Calculated properties

Formula & Space group & System & expt. & Functional & Remark & Volume per atom [Å³ per atom] \\
\hline
Cs2AgBiBr6 & Fm-3m & +1% biaxial strain in the (001) plane & - & r2SCAN meta-GGA & - & 36.9 \\
K3InC12O12F18 & P-3 & - & - & r2SCAN meta-GGA & - & 14.2 \\
LaRh$_6$Ge$_4$ & P-6m2, no. 187 & - & - & r2SCAN meta-GGA & - & 15.7 \\
TiVRh & P2/c, no. 13 & - & - & PET-OMAD-S (machine-learned potential) & - & 14.0 \\
LaCuOS & P4/nmm, no. 129 & - & volume 17.00 Å³/atom (diffraction) & revTPSS & - & 16.5 \\
Y2PS & C2/m & - & - & PET-OMAD-S (machine-learned potential) & - & 21.2 \\
Be2AlPN4 & I-42m & - & - & r2SCAN meta-GGA & - & 8.4 \\
NiCu$_2$Zn & P4/mmm, no. 123 & - & volume 12.01 Å³/atom (diffraction) & r2SCAN meta-GGA & - & 11.5 \\
Li$_2$SiSe$_3$ & Cmc2$_1$, no. 36 & - & - & r2SCAN meta-GGA & - & 23.1 \\
Ba$_3$Sn$_2$O$_7$ & Cmmm, no. 65 & under biaxial strain of +2% in the (001) plane & - & r2SCAN meta-GGA & - & 16.3 \\
PdPt2NiGe2 & P3m1 & at 3 GPa & - & N12 & - & 14.3 \\
BaVMnP$_2$ & I-4m2, no. 119 & - & - & DFT (PBEsol) & doubtful & 18.7 \\
Ba$_2$NbVO$_6$ & I4/mmm, no. 139 & - & - & r2SCAN+U & - & 13.3 \\
Sb2PoSe2 & R3m & - & - & r2SCAN+rVV10 & - & 29.4 \\
BaCo$_2$Sb$_2$ & I4/mmm, no. 139 & - & - & HISS & doubtful: it relaxed to a cell whose proportions differ from the given one's by over 8% & 24.7 \\
CdZr$_3$O & Cmcm, no. 63 & - & - & r2SCAN+D3(BJ)-ATM & - & 18.1 \\